Simulation summary

[BLYP] ErFeO3 (Pnma) (remark: 4f moments left out): spin moment of Fe = 3.03 μB; vs measured: ordered moment 4.6 μB (for Fe, 43 K)
[DFT (LDA)] FeLuO3 orthoferrite: spin moment of Fe = 0.80 μB; vs measured: FeLuO3 (P63cm): ordered moment 2.84 μB (for Fe, at 6 K, by neutron diffraction, on a bulk sol-gel sample)
[DFT-r2SCAN] CuFeS2 (I-42d): spin moment of Fe = 3.36 μB; vs measured: ordered moment 3.9 μB (chalcopyrite, for Fe)
[rVV10] orthorhombic perovskite FeO3Sm (remark: 4f moments left out): spin moment of Fe = 3.50 μB; vs measured: ordered moment 3.692 μB (single crystal, for Fe, single-crystal neutron diffraction at 300 K)
[rev-vdW-DF2] As2Fe2Sr (I4/mmm): spin moment of Fe = 1.62 μB; vs measured: ordered moment 0.94 μB (for Fe)
[DFT-HSE06] CoFe2Ga (F-43m): spin moment of Fe = 3.23 μB, spin moment of Co = 1.90 μB
[DFT-PBE] Br2Fe (P-3m1): spin moment of Fe = 3.48 μB; vs measured: ordered moment 4.4 μB (CdI2 type, for Fe, extrapolated to 0 K)